{"formula": "beta-Ga2O3", "sg": "C2/m", "case": "Ca on Ga's site next to a vacancy of Ga", "xc": "DFT-HSE06", "remark": "Ca_Ga–v_Ga(-3) may not be converged; Ca_Ga–v_Ga(-4) may not be converged; Ca_Ga–v_Ga can rearrange into a lower defect", "(3-/4-) thermodynamic transition level above the valence band edge [eV]": 2.55, "(3-/4-) thermodynamic transition level below the conduction band edge [eV]": 1.64}
{"formula": "Pd₃Se₂", "sg": "C2/c, No. 15", "xc": "DFT-r2SCAN", "hyperbolic bandwidth [eV]": 0.00, "average imaginary part of the interband relative permittivity (800–2500 nm)": 37}
{"formula": "AuIr₃Y₄", "sg": "P4/mmm, No. 123", "case": "+2% uniaxial strain along [100]", "xc": "DFT-PBEsol", "average volume per atom [Å³ per atom]": 20}
{"formula": "MnP-type tungsten phosphide", "sg": "Pnma, No. 62", "case": "-1% uniaxial strain along [100]", "xc": "DFT-PBEsol", "electron-phonon coupling constant λ": 0.441, "electronic MFP λ_e (T = 300 K) [nm]": 4.774, "experiment": "unstrained WP (Pnma): electron–phonon coupling constant = 0.453 (single crystal, by McMillan's formula, McMillan formula)"}